Computed values

Calculations on RaV2O6 in C222, No. 21 with r²SCAN yield a volume of 16.5 Å³ per atom.
With PBEsol, we obtain for Ta5V in P4/mmm (-1.5% uniaxial strain along [110]) a volume of 16.8 Å³ per atom.
With r2SCANh, we obtain for K4LiNb5O15 in Pm, No. 6 a volume of 12.8 Å³ per atom.
Calculations on Na2LaBiS4 in P2/m (+1% uniaxial strain along [100]) with PBEsol yield a volume of 24.3 Å³ per atom.
With r2SCAN+U, we obtain for tavorite V(PO4)F a volume of 11.6 Å³ per atom.
With PET-OMat-S (machine-learned potential), we obtain for Li2MgBr4 in Cmmm, No. 65 a volume of 24.3 Å³ per atom.
With r²SCAN, we obtain for ZrPt2Cu in P4/mmm, No. 123 a volume of 15.7 Å³ per atom.
With PET-OMAD-S (machine-learned potential), we obtain for BaMg2Au2 in I4/mmm (+0.75% uniaxial strain along [001]) a volume of 24.5 Å³ per atom.
With r²SCAN, we obtain for Y2ZrNiCu2Al3 in Amm2 a volume of 17.9 Å³ per atom.
With PBEsol, we obtain for SrCa3Ni4(SO4)8 in C2, No. 5 a volume of 12.1 Å³ per atom.
Calculations on Lu4SnC2Sb in P-6m2, No. 187 with r²SCAN yield a volume of 20.3 Å³ per atom.
Calculations on BaRu2Sb2 in I4/mmm, No. 139 with r2SCAN+rVV10 yield a volume of 24.1 Å³ per atom.
With r²SCAN, we obtain for GaO in Pbca (no spin) a volume of 14.3 Å³ per atom.
Calculations on ZrTi2Pt3Si3 in P3m1, No. 156 (-2% biaxial strain in the (0001) plane) with SCAN+rVV10 yield a volume of 16.8 Å³ per atom.
With r2SCAN+D3(BJ)-ATM, we obtain for Ca3Zn2P4 in C2/m a volume of 20.0 Å³ per atom.
With r2SCAN+U+rVV10, we obtain for C4H8CuN2O6 in P21/c, No. 14 a volume of 10.3 Å³ per atom. As measured, C4H8CuN2O6 (P21/c) has a volume of 10.68 Å³/atom (298 K, diffraction).